DFT results

| formula | symmetry | system | functional | remark | formation energy from the elements [eV/atom] | lab value |
|---|---|---|---|---|---|---|
| trigonal MgMn2P2 | No. 164 | - | HSE06 hybrid DFT | doubtful | -0.5 | - |
| orthorhombic N3WY | No. 63 | - | GGA-PBEsol | - | -1.1 | - |
| Nb5Ge4 | Pnma | - | r2SCAN meta-GGA | - | -0.5 | - |
| orthorhombic Cu2Y | No. 74 | - | vdW-DF-cx | - | -0.3 | - |
| EuGa2As2O7 | R32 | - | r2SCAN meta-GGA | - | -2.0 | - |
| BN1−xAsx (x = 0.036) | No. 194 | chemically disordered alloy | r2SCAN+rVV10 | The cell didn't keep the structure that is given, since its atoms moved up to 1.1 Å from their sites and the atoms of one kind of site moved 0.17 Å together, so its values are those of a distorted form | -1.3 | - |
| hexagonal Au2Ca | No. 191 | - | LAK | - | -0.8 | - |
| monoclinic Al7La24MgO48 | No. 8 | - | HSE06 hybrid DFT | - | -3.4 | - |
| tetragonal Al2TiW2 | No. 127 | - | r2SCAN meta-GGA | - | -0.1 | - |
| trigonal Mo2Se5Te3Ti2 | No. 156 | - | r2SCAN+rVV10 | - | -0.8 | - |
| tetragonal FeTaTi2 | No. 123 | - | r2SCAN meta-GGA | - | -0.1 | - |
| CH4NaO7P2Sm | P21/c | - | r2SCAN+rVV10 | - | -2.0 | - |
| cubic MoRhTaV | No. 216 | - | DFT-LDA | - | -0.2 | - |
| rhombohedral BaGaNiPd | No. 160 | - | r2SCAN meta-GGA | - | -0.5 | - |
| monoclinic Al2GaPSb2 | No. 8 | - | GGA-PBEsol | - | -0.2 | - |
| vaesite (nickel disulphide) | - | - | HSE06+D3 | D3 may have made this false | -0.7 | formation enthalpy = -131.38 kJ/mol (298 K) |
| CuHf2Sb3 | P-4m2 | - | r2SCAN-L | - | -0.4 | - |
| orthorhombic CRe3 | No. 62 | no spin | r2SCAN meta-GGA | - | 0.2 | - |
| α-cobaltous iodide | - | - | DFT-LDA | - | 0.0 | formation enthalpy = -88.7 kJ/mol (298 K) |
| orthorhombic CoGeHo | No. 62 | - | r2SCAN meta-GGA | - | -0.7 | - |
| cubic BCu6Sn2 | No. 225 | - | HSE06 hybrid DFT | - | 0.2 | - |
| orthorhombic Al4NiPt2Ru | No. 65 | - | MS-B86bl | doubtful: it includes the strain energy of another functional's geometry | -0.9 | - |
| B2 RhSc | No. 221 | - | MS2 | - | -1.0 | formation enthalpy = -189 kJ/mol |
| orthorhombic CrV5 | No. 65 | - | r2SCAN+rVV10 | - | 0.0 | - |
| Ba6GaBiSb | P-6 | - | GGA-PBEsol | - | -0.7 | - |
| hexagonal pentacalcium fluoride triphosphate | No. 176 | - | rVV10 | - | -3.1 | formation enthalpy = -13744 kJ/mol for Ca10(PO4)6F2 (fluoroapatite, single crystal, 298 K) |
| Sr10InRu4O20 | I4/m | - | r2SCAN meta-GGA | - | -2.4 | - |
| tetragonal AcHN2Re | No. 123 | - | r2SCAN meta-GGA | - | -0.8 | - |
| orthorhombic lanthanum iron oxide | - | - | RPBE | - | -2.3 | formation enthalpy = -1351 kJ/mol (compiled experimental thermochemistry) |
| orthorhombic FeMn3 | No. 47 | - | r2SCAN meta-GGA | - | 0.0 | - |
| tetragonal Ca2Ga5Zn3 | No. 115 | - | r2SCAN meta-GGA | - | -0.4 | - |
| rhombohedral Au9Bi2Ca | No. 166 | - | r2SCAN meta-GGA | - | -0.2 | - |